r²SCAN run on Sc3As2S in P-3m1 finished: room-temperature resistivity = 19 μΩ cm
r²SCAN+rVV10 run on InBiNa2Cl6 in R3 finished: mean net atomic charge of Na from Bader analysis = 0.88 e, mean net atomic charge of Bi from Bader analysis = 1.75 e, mean net atomic charge of In from Bader analysis = 0.82 e, mean net atomic charge of Cl from Bader analysis = -0.72 e
SevenNet-0 (machine-learned potential) run on CaSr3Br8 in I4/mmm finished: lowest zone-center optical phonon frequency (negative if imaginary) = 26.63 cm⁻¹
HSE run on PtLa2Ge2 in C2/m finished: computed band gap = 0.0 eV
r²SCAN run on CaNiRhP2 in I-4m2 finished: Ca 3d PDOS at EF (states/eV/Ca atom) = 0.28, Ni 3d PDOS at EF (states/eV/Ni atom) = 0.87, Rh 4d PDOS at EF (states/eV/Rh atom) = 0.74, P 3p PDOS at EF (states/eV/P atom) = 0.29
HSE run on Cu3La8O16 in P1, (010) slab, terminated by 2 O, with La beneath, from the bulk band edges finished: conduction band minimum below the vacuum level = 4.1 eV
r²SCAN run on GdB3O6 in P2_1/c finished: atomic volume = 11 Å³ per atom [measured: GdB3O6 (C2/c): volume = 9.81 Å³/atom (diffraction)]
r²SCAN+rVV10 run on K3AgTe4 in Immm finished: unscreened Drude plasma energy = 4.16 eV, minimum Drude plasma frequency over polarization directions = 0.25 eV, lowest plasmon energy = 10.12 eV, localized surface plasmon resonance quality factor −ε1/ε2 at 633 nm = 0.34, solar-weighted absorptance of an optically thick sample = 61 %
r²SCAN+rVV10 run on Sm3CeRb3S8 in R-3m (remark: 4f levels left out) finished: computed minimum direct energy gap = 1.46 eV
r²SCAN run on hollandite-type V4KO8 finished: net magnetization = 0.41 T, spin polarization ratio at the Fermi level = 100 %
r²SCAN+rVV10 with HSE06 band edges run on Pbcn MgTe2O5(010) on I-42m Zr3GeO8(101) finished: VBO (MgTe2O5 − Zr3GeO8) = 1.06 eV, CBO (MgTe2O5 − Zr3GeO8) = -1.38 eV
r²SCAN run on SrHfAs2O8 in C2/m finished: conduction-band effective mass = 0.90 m_e
r²SCAN+rVV10 run on PuB2O6 in C2 finished: atomic volume = 13 Å³ per atom
r²SCAN run on Au3Os7Ta20 in Amm2, (010) slab finished: specific surface energy = 2.9 J m⁻²
r²SCAN run on Co2SrB2 in I4/mmm finished: electronic DOS at the Fermi energy = 0.22 per eV per atom
r²SCAN run on Tl2Hg6Te in C2/c finished: net magnetization = 0.0 μB per atom
PBE0 run on LuZnF5 in C2/c (remark: without LO-TO splitting) finished: maximum zone-center phonon frequency (no LO-TO splitting) = 550 cm⁻¹
r²SCAN run on HfNa2GeSe4 in P2/m finished: avg. Bader vol. (Na) = 9.6 Å^3, avg. Bader vol. (Hf) = 13.6 Å^3, avg. Bader vol. (Ge) = 17.4 Å^3, avg. Bader vol. (Se) = 34.3 Å^3
r²SCAN run on TiNbMnFe in F-43m finished: Re(ε) at 633 nm = 20, imaginary part of the dielectric function at 633 nm = 38
r²SCAN+SOC run on Zr2Na5F13 in C2/m, p-type conduction (remark: The holes are so heavy that they may hop rather than move in bands, which the calculation assumes) finished: maximum S²σ/τ at 300 K = 16 ×10¹⁰ W/(m K² s), maximum S²σ/τ at 600 K = 17 ×10¹⁰ W/(m K² s), maximum S²σ/τ at 900 K = 17 ×10¹⁰ W/(m K² s)
r²SCAN run on In3Tl2P3S3 in Pm finished: atomic volume = 27 Å³ per atom
r²SCAN+rVV10 run on Sc3BiTl4Te8 in R-3m finished: mean net atomic charge of Tl from Bader analysis = 0.48 e, mean net atomic charge of Bi from Bader analysis = 0.85 e, mean net atomic charge of Sc from Bader analysis = 1.70 e, mean net atomic charge of Te from Bader analysis = -0.98 e
r²SCAN run on AlCo2Si2 in P-3m1, at 600 K (remark: metallic, and in good metals electrons carry most of the heat; by r2SCAN, their part is 87 W/(m K) at 300 K; the lattice part leaves out scattering by electrons, so may be too high) finished: lattice contribution to the thermal conductivity parallel to a = 7.3 W/(m·K), κ_lat (b axis) = 7.3 W/(m·K), lattice part of the thermal conductivity along c = 5.8 W/(m·K)
r²SCAN+rVV10 run on Ni2NbTe2Se in P2_1/m finished: electronic DOS at the Fermi energy = 0.42 per eV per atom
r²SCAN run on Ga7Ag16LuB8Se32 in I-4, (103) slab (remark: may be polar) finished: specific surface energy = 0.5 J m⁻²
r²SCAN run on SnMg2Rb3F9 in P-3m1 finished: conduction-band effective mass = 3.90 m_e
r²SCAN and HSE06 run on CuS3O9 in Cc finished: ε∞ = 2.59, ε0 − ε∞ = 2.88, refractive index = 1.61, optical birefringence = 0.081, reflectance R (hν < Eg) = 0.055, high-frequency polarizability α∞ = 14.7 Å³ per formula unit
r²SCAN+rVV10 shifted to the HSE06 gap run on RhPoBr in C2/m finished: computed onset–gap separation (E_onset − E_gap) = 0.24 eV, energy at which direct absorption first reaches 10 per micrometre = 1.87 eV, direct optical absorption coefficient α at λ = 589 nm = 27 per μm, photovoltaic efficiency limit of a 0.5 μm film from direct optical transitions = 25.9 %
r²SCAN run on ZnMgSSe in P2/m finished: D(E) averaged from about 0.2 eV below to about 0.2 eV above EF = 0.128 states/eV per atom
r²SCAN run on Co3MoTi4 in P4/mmm finished: number of electrons in occupied 3d states per Ti atom = 2.9, centre of gravity of the occupied Ti 3d states with respect to the Fermi energy = -2.10 eV, number of electrons in occupied 4d states per Mo atom = 5.5, centre of gravity of the occupied Mo 4d states with respect to the Fermi energy = -1.96 eV, number of electrons in occupied 3d states per Co atom = 7.8, centre of gravity of the occupied Co 3d states with respect to the Fermi energy = -2.50 eV
GGA-PBEsol run on Ge2AlTaO6 in Pmm2 finished: lowest zone-center optical phonon frequency (negative if imaginary) = -228.6 cm⁻¹, mean high-frequency relative permittivity = 6.079, directionally averaged long-wavelength refractive index = 2.466
GGA-PBEsol run on PtCo in P4/mmm, on the lattice of RuPt finished: lowest zone-center optical phonon frequency (negative if imaginary) = 120.6 cm⁻¹